When ordered Ga0.8Al0.2As0.4Sb0.6 (#8) is calculated with r2SCAN, the volume is 26.4 Å³ per atom. We ran OFR2 on Li2Zn (Cmcm) and found that its volume is 15.1 Å³ per atom. We ran PET-OMat-S (machine-learned potential) on CuGa4AlTe8 (#111) (uniaxial strain ε = +1.5% along [001]) and found that its volume is 31.5 Å³ per atom. We ran r²SCAN+rVV10 on Sb2SiSe7 (#1) and found that its volume is 28.7 Å³ per atom. We ran r2SCAN on Ta2WO6 (P42/mnm) and found that its volume is 11.5 Å³ per atom. We ran r²SCAN+rVV10 on AgAlGeSe4 (#82) and found that its volume is 24.8 Å³ per atom. We ran PET-OMAD-S (machine-learned potential) on K4HClBr2 (#10) and found that its volume is 31.2 Å³ per atom. We ran r²SCAN+rVV10 on BaSc2ZrS6 (#12) and found that its volume is 26.5 Å³ per atom. When defect stannite ZnIn2Se4 (I-42m) is calculated with r²SCAN+rVV10, the volume is 26.9 Å³ per atom. Experimentally, ZnIn2Se4 (I-4) has a volume of 26.60 Å³/atom (diffraction). When CaIr2O5 (#123) is calculated with r2SCAN, the volume is 12.1 Å³ per atom. We ran SOGGA on FeRhPtAu5 (Pmm2) and found that its volume is 15.5 Å³ per atom. When Ca2AsI (R-3m) is calculated with r²SCAN+rVV10, the volume is 30.4 Å³ per atom. Experimentally, Ca2AsI (R-3m) has a volume of 31.10 Å³/atom (diffraction).